Compound  Space group  System  Theory  Result  experiment
α-AlO2H  -  -  r2SCAN  volume per atom 7.3 Å^3/atom  volume = 7.37 Å³/atom (diffraction)
rock-salt BaO  Fm-3m  -  G0W0 from r²SCAN  calculated difference between the direct and fundamental G0W0 band gaps without excitonic effects 0.00 eV  -
AlGaAs2  P-4m2, tetragonal  -  r2SCAN  electronic part of the relative permittivity (εel) 9.63  -
VO2  Pmn2_1, orthorhombic  -  PBE  ρ_calc 5.14 g/cm³; formation energy with respect to competing phases 183 meV per atom; cohesive energy Ec 6.06 eV per atom; N(EF) 0.12 per eV per atom  VO2 (P21/c): density = 4.65 g/cm³ (specific gravity), cohesive energy = 5.96 eV per atom (heats of formation)
Be2LiKF6  I-42d, tetragonal  -  r²SCAN+rVV10  magnetization M 0.00 μB/atom  -
SnCs2H2Cl4  C2/m, monoclinic  element: Sn  r2SCAN  site-to-site spread in ¹¹⁹Sn isomer shift (δ_max − δ_min) 0.00 mm/s; ΔEQ(¹¹⁹Sn) 4.40 mm/s  -
NaSnN  P63mc  -  HSE06  calculated minimum direct band gap 2.17 eV  -
MoWTiC2  R3m, rhombohedral  -  r²SCAN+SOC  density of states N(E) averaged over approximately EF ± 0.2 eV 0.654 states/eV per atom  -
LiBH4  F-43m, cubic  -  the Bethe-Salpeter equation for an X-ray absorption spectrum (on r²SCAN's bands)  Li K-edge XANES first-peak cross section (BSE) 28.18 Mb  -
FeF3  P6/mmm, hexagonal  -  r²SCAN+U  magnetization M 0.00 μB/atom  -
Y2CH  I4_1/amd, tetragonal  -  r2SCAN  E_f -0.51 eV per atom  -
Ge5S2Se3  Immm, orthorhombic  -  MACE-MPA-0 (machine-learned potential)  lowest zone-center optical phonon frequency (negative if imaginary) -99.01 1/cm  -